With HSE06, we obtain for CrZrCN [R3m] (remark: not the ground state) a lowest ω<sub>opt</sub>(Γ) (< 0 if imaginary) of 184.7 1/cm.
With r2SCAN, we obtain for the (10-11) surface of copper chromium diselenide [No. 160] (Se-terminated, with Cu beneath and, on the other side, Se-terminated, with Cr beneath) a surface energy γ̄ (mean of top and bottom surfaces) of 0.60 J/m² and a directionally averaged mean tensile surface stress f of 0.4 N/m.
With r²SCAN shifted to the HSE06 gap, we obtain for NaMg2InF8 [Cmmm] a refractive index n (λ → ∞) of 1.40, an electronic part of the relative permittivity (ε<sub>el</sub>) of 1.97, a real refractive index (589 nm) of 1.41, an optical anisotropy Δn in the long-wavelength limit of 0.015, a 589 nm birefringence of 0.016 and an Abbe value of 97.
With r²SCAN+rVV10, we obtain for Fd-3m TiW(100) [bcc (100)] on Cmc21 Si2N2O(110) a shortest distance across the interface of 2.00 Å and an interface dipole potential of -0.55 eV.
With r²SCAN+rVV10, we obtain for YGa<sub>2</sub>(0001) (P6/mmm) on an AlN(0001)A (P6<sub>3</sub>mc) substrate, coincidence cell 3 a shortest distance across the interface of 2.21 Å and an interface dipole potential of -1.49 eV.
Calculations on Ga<sub>2</sub>Al<sub>4</sub>N<sub>5</sub>P [No. 156] with HSE06 (remark: without LO-TO splitting) yield an ω<sub>max</sub>(Γ) of 820 1/cm.
Calculations on PtCOI2 [C2/c] with r²SCAN+rVV10 yield an energy above hull (E<sub>hull</sub>) of 115 meV/atom, a cohesive energy (E<sub>coh</sub>) of 4.33 eV per atom, a density of 5.62 g cm⁻³ and a ΔH<sub>f</sub> (incl. SOC) of -0.389 eV per atom.
With r2SCAN, we obtain for K<sub>2</sub>SrP<sub>2</sub>O<sub>6</sub> [No. 12] a K 3p orbital occupancy per atom of 6.0, an occupied K 3p band center relative to the valence band maximum of -12.07 eV, a P 3p orbital occupancy per atom of 1.5, an occupied P 3p band center relative to the valence band maximum of -5.05 eV, an O 2p orbital occupancy per atom of 5.1 and an occupied O 2p band center relative to the valence band maximum of -2.72 eV.
Calculations on CoPd2CuSn4 [P3m1] with HSE06 yield a calculated band gap of 0.00 eV.
With r2SCAN, we obtain for MnRu<sub>5</sub>Al<sub>6</sub> [No. 71] a bulk modulus B<sub>0</sub> of 195 GPa.
With r2SCAN, we obtain for CaMgAu<sub>2</sub>Si<sub>2</sub> [No. 164] a mean atomic volume of 19.1 Å^3/atom.
With r2SCAN, we obtain for Mg<sub>2</sub>NbPd<sub>3</sub>Sb<sub>3</sub> [No. 9] a ΔH<sub>f</sub> of -0.60 eV per atom.
With r²SCAN+rVV10, we obtain for CeMgI<sub>6</sub> [No. 162] a minimum Mg–I interatomic distance of 2.93 Å and a minimum Ce–I interatomic distance of 3.02 Å.
Calculations on a neutral vacancy on the Ir sublattice (V<sub>Ir</sub>) in Ir<sub>3</sub>Si [No. 140] (4a position, fractional coordinates 0, 0, 0.25, iridium-rich environment) with r2SCAN yield a formation energy without structural relaxation of 1.53 eV and a ΔM<sub>tot</sub> of 0.0 μB.
With HSE06, we obtain for FePdTeO<sub>6</sub> [No. 102] an electronic part of the relative permittivity (ε<sub>el</sub>) of 6.51, a refractive index (RI) of 2.55, a birefringence of 0.157, a sub-bandgap reflectance of 0.191 and an electronic part of the polarisability (α<sub>el</sub>) of 15.5 Å³ per formula unit.
Calculations on Na<sub>2</sub>MgHf<sub>2</sub>Te<sub>6</sub> [No. 12] with r²SCAN+rVV10 yield a Bader partial charge averaged over Na sites of 0.85 e, a Bader partial charge averaged over Mg sites of 1.65 e, a Bader partial charge averaged over Hf sites of 1.90 e and a Bader partial charge averaged over Te sites of -1.19 e.
Calculations on SrRuRhGe2 [I-4m2] with r2SCAN yield an electric field gradient V<sub>zz</sub> at Sr of -7.06 ×10²¹ V/m², an EFG asymmetry parameter η at the Sr site of 0.00, an abs(C<sub>Q</sub>) for Sr of 52.0 MHz, a highest-frequency Sr NQR line of 8.67 MHz, an electric field gradient V<sub>zz</sub> at Ru of 1.76 ×10²¹ V/m² and an EFG asymmetry parameter η at the Ru site of 0.00.
With r²SCAN+U, we obtain for rhombohedral lanthanum nickel manganite a Curie point temperature of 258 K, a mean-field ordering temperature of 381 K, a Curie–Weiss temperature of 355 K, a magnon energy bandwidth of 179 meV, a spin-wave stiffness constant D of 152 meV Å² and a magnetic exchange stiffness (A<sub>ex</sub>) of 2.6 pJ/m. In the lab, La2NiMnO6 (B-site ordered perovskite) shows a Curie temperature of 280 K. In the lab, LaMn0.5Ni0.5O3 (alloy, orthorhombic, Pnma) shows a Curie-Weiss temperature of 300 K.
With r2SCAN, we obtain for BaPtNpO<sub>6</sub> [No. 149] an electric field gradient V<sub>zz</sub> at Ba of -16.9 ×10²¹ V/m², an EFG asymmetry parameter η at the Ba site of 0.00, an abs(C<sub>Q</sub>) for Ba of 96.7 MHz, a highest-frequency Ba NQR line of 48.3 MHz, an electric field gradient V<sub>zz</sub> at O of 10.8 ×10²¹ V/m² and an EFG asymmetry parameter η at the O site of 0.39.
With r²SCAN+rVV10, we obtain for Na<sub>2</sub>PrSmSe<sub>4</sub> [No. 10] an average Bader volume of Na of 9.7 Å3, an average Bader volume of Pr of 20.4 Å3, an average Bader volume of Sm of 18.6 Å3 and an average Bader volume of Se of 38.9 Å3.
With PBEsol+SOC, we obtain for TaTe<sub>3</sub> [No. 63] a TCR at 300 K of 0.35 % per K, an electrical resistivity at 77 K of 10 μΩ cm, a ρ<sub>wire</sub> (8 nm, 300 K, best of three axes) of 34 μΩ cm, a current-weighted average electron MFP ⟨ℓ⟩ at 300 K of 5.7 nm, a Drude momentum relaxation time at 300 K of 11 fs and a carrier thermal conductivity at 300 K according to the Wiedemann–Franz law of 14 W/mK.
Calculations on the MgB<sub>2</sub>/AlGaN<sub>2</sub>(0001) interface with r2SCAN yield an interface energy per unit area of 1.19 J/m².
Calculations on Rb4Pr3NpS8 [R-3m] with r²SCAN+rVV10 yield a local magnetic moment on Np excluding 4f moments of 3.65 μB.
Calculations on CuMn(PO4)2 [P21/m] with r²SCAN+U yield a mean atomic volume of 12.1 Å^3/atom.
With r²SCAN+U+rVV10 shifted to the HSE06 gap, we obtain for KPbTiCl6 [Cc] a refractive index n (λ → ∞) of 1.92, an electronic part of the relative permittivity (ε<sub>el</sub>) of 3.68, a real refractive index (589 nm) of 1.97, an optical anisotropy Δn in the long-wavelength limit of 0.077, a 589 nm birefringence of 0.090 and an Abbe value of 21.
Calculations on Ca<sub>2</sub>InSn [No. 123] with r2SCAN yield a width of the photon-energy range with hyperbolic dispersion of 0.00 eV and an average interband ε₂ between 800 and 2500 nm of 23.
Calculations on MnCrIr<sub>2</sub> [No. 10] with PBEsol+DMFT yield a largest long-lived d-shell local moment in the paramagnetic state of 0.500 μB, a max. instantaneous d moment of 2.145 μB and a quasiparticle mass renormalisation of 1.378.
With r2SCAN, we obtain for Y<sub>3</sub>ScO<sub>6</sub> [No. 206] a Fröhlich polaron constant α of conduction electrons of 2.15, a polaron binding energy for electrons of 166 meV, a polaron mass for electrons of 1.1 m₀, a hole Fröhlich coupling constant of 6.92 and a mean longitudinal optical phonon energy of 75 meV.
Calculations on CsNdTe<sub>2</sub> [No. 166] with r²SCAN and r²SCAN+rVV10 yield a low-frequency dielectric constant of 12.5.
With r2SCAN, we obtain for MnAg<sub>2</sub>Au<sub>9</sub> [No. 123] a shortest Au–Au bond length of 2.86 Å, a minimum Mn–Au interatomic distance of 2.86 Å and a minimum Ag–Au interatomic distance of 2.90 Å.
With r2SCAN, we obtain for BiInO4 [Cmmm] a Bader partial charge averaged over Bi sites of 2.63 e, a Bader partial charge averaged over In sites of 2.04 e and a Bader partial charge averaged over O sites of -1.17 e.
Calculations on anatase (titanium dioxide) (applied [100]–[001] shear of +1.5%) with HSE06 yield a calculated band gap of 3.64 eV. Measurements on unstrained TiO2 (anatase, I41/amd) find a band gap of 3.2 eV.